First-principles data

Task: estimate the r2SCAN meta-GGA result for KB4O6F (Cc).
Answer: calculated least direct gap 6.76 eV

Task: estimate the DFT (PBEsol) result for Ba3Pt8Tl (R3m).
Answer: volume 20.0 Å³/atom

Task: estimate the r2SCAN meta-GGA result for GaAlB3N5 (R3m) (pressurized to 10 GPa).
Answer: lowest optical phonon at the zone centre (negative if imaginary) 127.5 cm⁻¹

Task: estimate the r2SCAN meta-GGA result for LiMg (Fd-3m) (spin-orbit: if heavy).
Answer: logarithmic mean energy of the phonons that couple 18.2 meV and product of λ and the phonons' mean square energy in r2SCAN, with any correction for spin-orbit coupling 192 meV²

Task: estimate the r2SCAN meta-GGA result for Sc3Rh4Ga (R-3m).
Answer: elastic constant (C11) 253 GPa, elastic constant (C12) 116 GPa, elastic constant (C13) 121 GPa, elastic constant (C33) 249 GPa, elastic constant (C44) 75.1 GPa and elastic constant (C14) 7.2 GPa

Q: What does HSE06 hybrid DFT give for pyrochlore KOs2O6?
A: The calculated band gap is 0.00 eV.
Experiment gives it a band gap of 0 eV (a metal, no gap).

Task: estimate the r²SCAN+rVV10 and r²SCAN result for delta-germanium disulphide.
Answer: electron Frohlich coupling 0.670, electron polaron binding 28 meV, electron polaron mass 0.70 m_e, hole Frohlich coupling 1.29, hole polaron binding 54 meV and hole polaron mass 2.7 m_e

Task: estimate the r2SCAN meta-GGA result for Ta3Mo2Co (P4/mmm).
Answer: volume 15.8 Å³/atom